We ran r²SCAN+U on BaMn2Fe4O11 (space group Cc) and found that its volume per atom is 11 Å³ per atom. We ran r²SCAN+rVV10 on Cs2LiTaTe4 (space group Fddd) and found that its volume per atom is 41 Å³ per atom. When LaCuOTe (space group P4/nmm) is calculated with r²SCAN+rVV10, the volume per atom is 20 Å³ per atom. When SrCa3Ag (space group Cm) is calculated with DFT (r2SCAN), the volume per atom is 38 Å³ per atom. We ran DFT (r2SCAN) on B2 TaMo and found that its volume per atom is 17 Å³ per atom. We ran DFT (r2SCAN) on KMoO2F3 (space group Imma) and found that its volume per atom is 16 Å³ per atom. We ran rMS-RPBEl on Ta3W5 (space group Im-3m) and found that its volume per atom is 16 Å³ per atom. We ran r²SCAN+rVV10 on CdAlAsO (space group Pca21) and found that its volume per atom is 19 Å³ per atom. When Cd3Zn2STe4 (space group Cm) is calculated with Stillinger-Weber (force field), the volume per atom is 30 Å³ per atom. When RhPt3 (space group P4/mmm) is calculated with SevenNet-l3i5 (machine-learned potential), the volume per atom is 15 Å³ per atom. We ran DFT (LDA) on MgHfN2 (space group P3m1) and found that its volume per atom is 12 Å³ per atom. When KLiBe2Cl6 (space group R-3) is calculated with r²SCAN+rVV10, the volume per atom is 24 Å³ per atom. We ran r²SCANh on SrOsF6 (space group R-3m) and found that its volume per atom is 13 Å³ per atom. When Rb2ThSnTe4 (space group P2/m) is calculated with r²SCAN+rVV10, the volume per atom is 39 Å³ per atom. When Mn3FeAl4 (space group P4/mmm) (ε_[001] = -1.5%, uniaxial) is calculated with DFT-PBEsol, the volume per atom is 12 Å³ per atom. When K2AgRhCl6 (space group Fm-3m) is calculated with OFR2, the volume per atom is 24 Å³ per atom. When wurtzite GaAs (space group P63mc) is calculated with r²SCAN+rVV10, the volume per atom is 22 Å³ per atom. In experiments on GaAs (F-43m), the volume is 22.59 Å³/atom (diffraction). We ran DFT (r2SCAN) on ZrV6Ga6 (space group Immm) and found that its volume per atom is 16 Å³ per atom. We ran PET-MAD-S 1.6 (machine-learned potential) on BeCd2Te2Se (space group Cm) and found that its volume per atom is 29 Å³ per atom. We ran PET-OMAD-S (machine-learned potential) on VIrGe (space group F-43m) and found that its volume per atom is 16 Å³ per atom. We ran PET-OMat-S (machine-learned potential) on Hf3ZrPd4Ge4 (space group Cm) (ε_[100] = +0.5%, uniaxial) and found that its volume per atom is 18 Å³ per atom. When V5Al2 (space group C2/m) is calculated with DFT (r2SCAN), the volume per atom is 14 Å³ per atom. We ran DFT-PBEsol on Y3GaN (space group Pm-3m) and found that its volume per atom is 21 Å³ per atom. We ran OFR2 on YbNi2Si2 (space group I4/mmm) and found that its volume per atom is 15 Å³ per atom.